NbSTe in Cm (at 6 GPa) was studied in DFT-HSE06, where its theoretical electronic band gap equals 0.00 eV.
Within DFT-HSE06, Li1 Pu2 Rb3 S6 in C2/m is found to have a theoretical electronic band gap of 1.65 eV.
Within DFT-HSE06, half-Heusler hafnium nickel tin is found to have a theoretical electronic band gap of 0.47 eV. Experiment gives HfNiSn (F-43m) a band gap of 0.22 eV (half-Heusler, approximate, undoped).
Within DD-r2SCANH, Ba2 Cu1 F1 O2 in R$\bar{3}$m is found to have a theoretical electronic band gap of 4.99 eV.
Within DFT-HSE06, Na3 Pu2 S6 Zr1 in C2/m is found to have a theoretical electronic band gap of 0.00 eV.
ordered Ba$_{0.5}$Sr$_{0.5}$Si in Pmc2$_{1}$ was studied in DFT-r2SCAN, where its theoretical electronic band gap equals 0.00 eV.
MnFe4Ga in P-1 was studied in DFT-r2SCAN, where its theoretical electronic band gap equals 0.00 eV.
Within DFT-HSE06, a (11$\bar{2}$0) surface slab of PdSe (palladium(II) selenide) (~11 Å thick, outermost Se replaced by Te) is found to have a theoretical electronic band gap of 0.00 eV.
Within DFT-HSE06, β-bismuth tantalate is found to have a theoretical electronic band gap of 4.21 eV. When it is measured, the band gap is 2.77 eV (powder, UV-visible diffuse reflectance).
Within DFT-HSE06, Ag1 Cr4 Cu3 O12 in Im$\bar{3}$ is found to have a theoretical electronic band gap of 0.00 eV.
Within r2SCAN+U+rVV10, KSrMnCl5 in C2/c is found to have a theoretical electronic band gap of 4.77 eV.
YbPd5Ga2 in I4/mmm was studied in DFT-r2SCAN, where its theoretical electronic band gap equals 0.00 eV.
Within BEEF-vdW, Th4Pd15Zn in P4/mmm is found to have a theoretical electronic band gap of 0.00 eV.
Sr3PtIn3Sn2 in P-62m (+1% uniaxial strain along [0001], other dimensions held) was studied in DFT-PBEsol, where its theoretical electronic band gap equals 0.00 eV.
O6 Pb1 Zr2 in Pbca was studied in DFT-HSE06, where its theoretical electronic band gap equals 2.21 eV.
Within DFT-HSE06, ordered Mg$_{0.75}$Zn$_{0.25}$Se in Amm2 (under biaxial strain of -1% in the (010) plane) is found to have a theoretical electronic band gap of 3.20 eV.
wurtzite indium antimonide in P6$_{3}$mc was studied in DFT-r2SCAN (remark: doubtful: the gap is so narrow that the bands may be crossed or inverted), where its theoretical electronic band gap equals 0.05 eV. Experimentally, InSb (F-43m) has a band gap of 0.16 eV.
Br6 Cu2 Os1 in R$\bar{3}$ was studied in DFT-HSE06, where its theoretical electronic band gap equals 0.94 eV.
Within LDA (VWN), Au2 Ti1 in I4/mmm is found to have a theoretical electronic band gap of 0.00 eV.
Within HSE12s, CoPtPdCu in F-43m is found to have a theoretical electronic band gap of 0.00 eV.
Within DFT-HSE06, Li2 O20 P4 U3 in P$\bar{1}$ is found to have a theoretical electronic band gap of 4.60 eV.
Within DFT-r2SCAN, Ag4 In2 Mg3 Zn2 in P$\bar{3}$m1 is found to have a theoretical electronic band gap of 0.00 eV.
Be1 Se1 Te4 Zn4 in Imm2 was studied in DFT-HSE06, where its theoretical electronic band gap equals 2.36 eV.
As1 Fe1 O6 Sr2 in I4/m (ferromagnetic) was studied in DFT (LDA) (remark: doubtful: the gap is so narrow that the bands may be crossed or inverted), where its theoretical electronic band gap equals 0.06 eV.